First-principles data

With r2SCAN, we obtain for the (112) surface plane of Be12Mo in I4/mmm, tetragonal a surface energy of 2.55 J/m2.

Calculations on a substitutional indium impurity at the cadmium site in stannite copper cadmium tin selenide in I-42m, tetragonal (growth conditions most conducive to defect formation) with r2SCAN with HSE06 band edges (remark: further charges may be stable) yield a formation energy with Fermi level at valence band top (charge +1) of -0.27 eV and a formation energy with Fermi level at valence band top (charge 0) of 0.33 eV.

Calculations on LiScSi2 in Pnma (spin-orbit: if heavy) with phonons alone in r2SCAN, at 300 K yield a phonon-limited resistivity at 300 K in r2SCAN, with any correction for spin-orbit coupling of 58.34 μΩ cm and a mean free path of electrons at 300 K in r2SCAN, with any correction for spin-orbit coupling of 3.8 nm.

Calculations on As3Pt4Sr2 in I-4m2, tetragonal with r2SCAN yield a bulk modulus of 111 GPa.

Calculations on Al2GeS4 in C2/m, monoclinic with r2SCAN yield an elastic constant (C46) of -15.8 GPa.

With r2SCAN, we obtain for the (10-11) surface of K11Zr24N36 in P-31m a surface energy of 1.71 J/m2.

With r2SCAN, we obtain for C2O6RhTl in R-3, rhombohedral a distance to the next valence band of 0.37 eV.

With r2SCAN with spin–orbit coupling, we obtain for MoSe2Te4W2 in P3m1, trigonal (remark: The undoped crystal's own electrons and holes change the coefficient by 10 μV/K or more up to 10¹⁸ per cm³ at 300 K, up to 10¹⁹ at 600 K and up to 10²⁰ at 900 K, and the second set's often at heavier doping and lower temperature too. Those values, of which some even have their sign reversed, hang on the gap, and on giving electrons and holes the same relaxation time. r2SCAN usually makes a gap too narrow. HSE06 gives these bands a gap of 0.38 eV) a undoped Seebeck coefficient with scattering by density of states (600 K) of -46 μV/K and a undoped Seebeck coefficient with scattering by density of states (900 K) of -76 μV/K.

Calculations on magnesium silicon phosphide in Pna2_1, orthorhombic with r2SCAN yield a volume of 20.9 Å³/atom. As measured, MgSiP2 (I-42d) has a volume of 20.65 Å³/atom (diffraction).

With r2SCAN with spin–orbit coupling, we obtain for electron transport in CuS4ScTi in Imma, orthorhombic (remark: The undoped crystal's own electrons and holes change the coefficient by 10 μV/K or more up to 10²⁰ per cm³ at 300 K, up to 10²⁰ at 600 K and up to 10²¹ at 900 K, and the second set's often at heavier doping and lower temperature too. Those values, of which some even have their sign reversed, hang on the overlap, and on giving electrons and holes the same relaxation time. r2SCAN can close a real gap. HSE06 gives these bands a gap of 0.34 eV) a highest power factor over relaxation time (300 K) of 6.6 ×10¹⁰ W/(m K² s), a highest power factor over relaxation time (600 K) of 18 ×10¹⁰ W/(m K² s) and a highest power factor over relaxation time (900 K) of 28 ×10¹⁰ W/(m K² s).

With r2SCAN+rVV10, we obtain for Cs2TcI2Br4 in I4/mmm a mean Bader charge (Cs) of 0.84 e, a mean Bader charge (Tc) of 1.30 e, a mean Bader charge (I) of -0.42 e and a mean Bader charge (Br) of -0.54 e.

With r2SCAN, we obtain for Al2AuHf2 in P4/mbm, tetragonal a permittivity at 633 nm (ε1) of 9.8 and a permittivity at 633 nm (ε2) of 22.

With r2SCAN, we obtain for Al4Co3CuSi2 in P-3m1, trigonal a volume of 12.9 Å³/atom.

With r2SCAN, we obtain for As2La2NiPd in P-6m2, hexagonal a permittivity at 633 nm (ε1) of 9.3 and a permittivity at 633 nm (ε2) of 17.

With r2SCAN+rVV10, we obtain for P4/nmm ThOTe(001) with a P6_3/mmc Hf(0001) overlayer (remark: this method failed a lab check: work of separation) a work of separation of 1.54 J/m².

With r2SCAN+rVV10, we obtain for F-43m AlSb(111)B with a Cmcm DyCl3(010) overlayer a work of separation of 0.149 J/m², a shortest distance across of 3.61 Å and an interface dipole of -0.0933 eV.